{"compound": "rhombohedral Ge2Si7Cl", "space_group": "R-3m, no. 166", "method": "HSE", "calculated minimum direct band gap [eV]": 1.66}
{"compound": "Ba2MgCl6", "space_group": "Fm-3m", "method": "HSE", "calculated minimum direct band gap [eV]": 5.55}
{"compound": "tetragonal PdMnLiF6", "space_group": "P42nm, no. 102", "method": "r²SCAN", "calculated minimum direct band gap [eV]": 0.84}
{"compound": "rhombohedral PtAg2Br6", "space_group": "R-3, no. 148", "method": "HSE", "calculated minimum direct band gap [eV]": 2.09}
{"compound": "LiScTi3O8", "space_group": "R3m", "method": "HSE", "calculated minimum direct band gap [eV]": 3.83}
{"compound": "CuGaGe2P4", "space_group": "I-4", "method": "HSE", "calculated minimum direct band gap [eV]": 1.64}
{"compound": "Lu2CBr2", "space_group": "P-3m1", "method": "HSE06+D3", "calculated minimum direct band gap [eV]": 1.79, "mass density [g cm⁻³]": 8.07}
{"compound": "MgGa2N2", "space_group": "R-3m", "method": "HSE", "calculated minimum direct band gap [eV]": 2.75, "mass density [g cm⁻³]": 5.48, "energy relative to competing phases [meV per atom]": 7}
{"compound": "Tl2Po2O5", "space_group": "I-4m2", "method": "HSE", "calculated minimum direct band gap [eV]": 1.41}
{"compound": "rhombohedral Ba2PH", "space_group": "R-3m, no. 166", "method": "HSE", "calculated minimum direct band gap [eV]": 2.03}
{"compound": "SrMnInH6", "space_group": "F-43m", "method": "HSE", "calculated minimum direct band gap [eV]": 2.14}
{"compound": "hexagonal Ba3Te2O9", "space_group": "P63/mmc, no. 194", "method": "HSE", "calculated minimum direct band gap [eV]": 4.71, "bandgap calculated with spin–orbit coupling (SOC) [eV]": 4.71}
{"compound": "monoclinic NiI4", "space_group": "C2/m, no. 12", "method": "HSE", "calculated minimum direct band gap [eV]": 0.80}
{"compound": "LiAlTe2", "space_group": "Cc", "method": "r2SCAN+rVV10", "calculated minimum direct band gap [eV]": 2.77}
{"compound": "TlCu2VS4", "space_group": "P2", "method": "HSE", "calculated minimum direct band gap [eV]": 2.27}
{"compound": "tetragonal K5RbO3", "space_group": "I-4m2, no. 119", "method": "HSE", "calculated minimum direct band gap [eV]": 1.80}
{"compound": "trigonal GaYTeO6", "space_group": "P312, no. 149", "method": "HSE", "calculated minimum direct band gap [eV]": 5.60, "mass density [g cm⁻³]": 5.78, "energy relative to competing phases [meV per atom]": -23}
{"compound": "monoclinic CrRb2O3", "space_group": "C2/c, no. 15", "method": "HSE", "calculated minimum direct band gap [eV]": 3.52, "mass density [g cm⁻³]": 4.38}
{"compound": "orthorhombic As2O2S", "space_group": "Pmn21, no. 31", "method": "HSE", "calculated minimum direct band gap [eV]": 4.10}
{"compound": "monoclinic ordered CaSe0.25S0.75", "space_group": "P2/c, no. 13", "method": "r2SCAN+rVV10", "calculated minimum direct band gap [eV]": 2.62}
{"compound": "CuTaO3", "space_group": "R-3c", "method": "HSE", "calculated minimum direct band gap [eV]": 2.16, "observed": "band gap 2.23 eV (powder, diffuse reflectance)"}
{"compound": "monoclinic CaNaSbTe3", "space_group": "Cm, no. 8", "method": "HSE", "calculated minimum direct band gap [eV]": 1.66}
{"compound": "HfNBr", "space_group": "Pmmn", "method": "r2SCAN+D4", "calculated minimum direct band gap [eV]": 2.52}
{"compound": "tetragonal BiAuBa3I2", "space_group": "P4/mmm, no. 123", "method": "HSE", "calculated minimum direct band gap [eV]": 1.51, "mass density [g cm⁻³]": 5.15}